Simulation summary

r2SCAN+D3(BJ) gives C4H6S4 in P2_1/c a cell parameter a of 3.863 Å, a lattice constant b of 11.51 Å, a lattice parameter c of 8.033 Å, a calculated density of 1.716 g/cc, a mean nearest-neighbour distance of 1.318 Å and an angle β between the conventional lattice vectors a and c of 98.65 °. Experimentally, C4H6S4 (P21/c) has a = 3.986, b = 11.753, c = 8.154 Å (293 K, diffraction, on the paper's own axes).

r2SCAN+rVV10 predicts that rhombohedral Al2O3 (0001) deposited on hexagonal WN (0001) (remark: an idealized interface; this method failed its lab check) has a reciprocal of the frozen-ion interface capacitance per unit area of -1.0 m²/F and a ΔEOT (frozen ions) of -0.3 Å.

r2SCAN+SOC predicts that electrons in AgP2 in P21/c (remark: The undoped crystal's own electrons and holes change the coefficient by 10 μV/K or more up to 10¹⁸ per cm³ at 900 K, and the second set's often at heavier doping and lower temperature too. Those values hang on the gap, and on giving electrons and holes the same relaxation time. r2SCAN usually makes a gap too narrow. HSE06 gives these bands a gap of 1.23 eV) has a Seebeck coefficient at 900 K and a carrier concentration of 1e+18 cm⁻³ of -368 μV/K, a Seebeck coefficient at 900 K and a carrier concentration of 1e+19 cm⁻³ of -478 μV/K, a Seebeck coefficient at 900 K and a carrier concentration of 1e+20 cm⁻³ of -296 μV/K and a Seebeck coefficient at 900 K and a carrier concentration of 1e+21 cm⁻³ of -150 μV/K.

HSE06+SOC gives Cd2GeP4 in Pnma an undoped Seebeck coefficient at 600 K of -252 μV/K and an undoped Seebeck coefficient at 900 K of -134 μV/K.

DFT (r2SCAN) gives Mg3PdO2(BO3)2 in C2/m an enthalpy of formation of -2.41 eV per atom.

DFT (r2SCAN) predicts that AgBi2TaO6 in P2_1/c has an EFG tensor eigenvalue Vzz for Ta of -7.83 ×10²¹ V/m², an asymmetry parameter of the electric field gradient at Ta of 0.24, an unsigned quadrupole coupling constant (QCC) of Ta of 600 MHz and a highest Ta NQR frequency of 128 MHz.

PET-MAD-S 1.6 (machine-learned potential) gives TiNb2C2 in Immm a lowest optical-branch frequency at the BZ center (negative for an imaginary mode) of 210.9 cm⁻¹.

HSE06+SOC gives the AlGaP (Al content 37.5%)/AlGaP (Al content 6.25%) heterojunction on a (001) GaP substrate an Ec(Al0.0625Ga0.9375P) - Ec(Al0.375Ga0.625P) of 0.189 eV, an Ev(Al0.375Ga0.625P) - Ev(Al0.0625Ga0.9375P) of -0.179 eV, a calculated Eg(Al0.375Ga0.625P) of 2.215 eV and a calculated Eg(Al0.0625Ga0.9375P) of 2.225 eV.